Calculated properties

formula & symmetry & system & functional & remark & result & observed \\
\hline
cubic Sr$_{6}$Si$_{2}$NBr & Fm$\bar{3}$m, no. 225 & - & r²SCAN+rVV10 & - & energy separation between the two highest valence bands 0.00 eV & - \\
orthorhombic Cs$_{2}$Bi$_{2}$ZnS$_{5}$ & Pnma, no. 62 & - & r²SCAN+rVV10 & - & EFG tensor eigenvalue V$_{zz}$ for Zn -2.21 ×10²¹ V/m²; Zn quadrupolar asymmetry parameter η$_{Q}$ 0.79; magnitude of e²qQ/h at the Zn site 6.51 MHz; highest NQR transition frequency for Zn 1.78 MHz & - \\
cubic TlF$_{3}$ & Im$\bar{3}$, no. 204 & - & r2SCAN meta-GGA & - & distance between the nearest thallium and fluorine atoms 2.16 Å & - \\
triclinic BiTeSeCl$_{4}$ & P$\bar{1}$, no. 2 & - & HSE06+D3 & - & average distance from Se to its 2 nearest neighbors 2.483 Å & - \\
triclinic ZnGeO$_{3}$ & P$\bar{1}$, no. 2 & on the lattice of ZnTiO3 & r2SCAN meta-GGA & without LO-TO splitting & highest phonon wavenumber at q = 0 (without LO–TO splitting) 812 cm^-1 & - \\
triclinic SrVMoO$_{6}$ & P1, no. 1 & - & HSE06 hybrid DFT & - & largest absolute integrated magnetization in any V atomic sphere 0.73 Bohr magnetons & - \\
tetragonal Sr$_{3}$SiO$_{5}$ (100)/triclinic HfZrO$_{4}$ (101) [baddeleyite (-101)] junction & - & - & r²SCAN+rVV10 with HSE06 band edges & - & VBM of the film relative to the substrate 0.986 eV; CBM of the film relative to the substrate 1.23 eV & - \\
TaC on top of Cd$_{2}$SeTe (110) & - & - & r2SCAN meta-GGA & - & interfacial energy γ 1.31 J/m2 & - \\
orthorhombic Ag$_{2}$V$_{3}$SeS$_{6}$ & Amm2, no. 38 & - & HSE06 hybrid DFT & - & theoretical minimum direct energy gap 0.93 eV & - \\
orthorhombic Ca$_{2}$Ir$_{3}$Al$_{9}$ & Cmcm, no. 63 & Al_Ir + Ir_Al antisite pair, charge: 0 & r2SCAN meta-GGA & - & close anti-site pair energy 1.81 eV & - \\
tetragonal DyAgSb$_{2}$ & P4/nmm, no. 129 & - & r2SCAN meta-GGA & - & Dy 5d electron count per atom (filled states) 2.2; centroid of the occupied Dy 5d PDOS (E$_{F}$ = 0) -2.63 eV; Ag 4d electron count per atom (filled states) 9.8; centroid of the occupied Ag 4d PDOS (E$_{F}$ = 0) -4.86 eV; Sb 5s electron count per atom (filled states) 1.6; centroid of the occupied Sb 5s PDOS (E$_{F}$ = 0) -9.40 eV & - \\
MnCo2 & Cmcm & - & r2SCAN meta-GGA & - & (ρλ)_max (worst transport axis) 12.4 ×10⁻¹⁶ Ω m²; transport spin polarization 70 % & - \\
rhombohedral ordered MgTe$_{0.5}$Se$_{0.5}$ & R3m, no. 160 & - & GW (G0W0@r²SCAN) & - & theoretical energy gap 3.54 eV & - \\
triclinic C$_{5}$H$_{11}$O$_{6}$P & P$\bar{1}$, no. 2 & - & r²SCAN+rVV10 & - & C44 8.0 GPa; C55 8.2 GPa; C66 4.8 GPa; C14 -0.8 GPa; C15 -4.6 GPa; C16 2.2 GPa & - \\
tetragonal Cu$_{2}$HgPbS$_{4}$ & I$\bar{4}$2m, no. 121 & +1% biaxial strain in the (001) plane & DFT (PBEsol) & - & near-Fermi-level density of states (DOS, window half-width ≈ 0.2 eV) 0.292 states/eV per atom; total energy per atom referenced to zero strain 0.767 meV/atom; ⟨σ$_{∥}$⟩ (tension positive) 0.576 GPa & - \\
tetragonal PdSb$_{2}$O$_{6}$ & P4$_{2}$/mnm, no. 136 & - & r2SCAN meta-GGA & - & average volume of palladium atoms by Bader partitioning 13.7 Å^3; average volume of antimony atoms by Bader partitioning 9.2 Å^3; average volume of oxygen atoms by Bader partitioning 12.6 Å^3 & - \\
ilmenite ZnSnO$_{3}$ & - & -3% uniaxial strain along [0001], other dimensions held & r2SCAN meta-GGA & - & theoretical lowest direct bandgap 2.321 eV & unstrained ZnSnO3 (R-3): band gap 3.7 eV (powder, optical absorption) \\
monoclinic MoO$_{2}$ (100) on orthorhombic BaAg$_{2}$ (011) & - & - & r²SCAN+rVV10 & - & interface separation energy 1.21 J/m2; smallest cross-interface atomic separation 2.47 Å; CPD 2.07 eV & - \\
NdMgPt & P-62m & (11-20) surface, ending in 2 Mg over 3 Pt & r2SCAN meta-GGA & - & E$_{vac}$ − E$_{F}$ 3.39 eV & - \\
rhombohedral Ti$_{2}$Rh$_{3}$Sn$_{2}$ & R3m, no. 160 & - & r2SCAN meta-GGA & - & total spin moment (SOC included) 0.99 μB per formula unit & - \\
tetragonal Co$_{2}$NiInN & P4/mmm, no. 123 & - & r²SCAN with spin–orbit coupling & - & anisotropy constant K 1.31 MJ/m³; anisotropy energy E$_{ani}$ 0.23 meV per magnetic atom; magnetic anisotropy field H$_{K}$ 7.2 T; κ (magnetic hardness) 2.80; upper limit of the energy product 42 kJ/m³; spin part of the magnetisation 0.46 T & - \\
monoclinic Ca$_{3}$Ga$_{3}$Si & C2/m, no. 12 & - & r2SCAN meta-GGA & - & N_3d(E$_{F}$) of Ca in states/(eV·Ca atom) 0.45; N_4s(E$_{F}$) of Ga in states/(eV·Ga atom) 0.061; N_4p(E$_{F}$) of Ga in states/(eV·Ga atom) 0.52; N_3p(E$_{F}$) of Si in states/(eV·Si atom) 0.27 & - \\
trigonal Ti$_{3}$O & P312, no. 149 & - & r2SCAN meta-GGA & - & frequency-pressure slope of the highest phonon mode 5.1 cm-1/GPa; −d ln ω$_{max}$/d ln V 1.72; minimum mode Grüneisen parameter for frequencies at or above 50 cm-1 0.5; elastic bulk modulus 166 GPa & - \\
Sc3Rh5Pd2P2 & I4/mmm & - & r2SCAN meta-GGA & - & atomic volume 15.6 Å^3/atom & - \\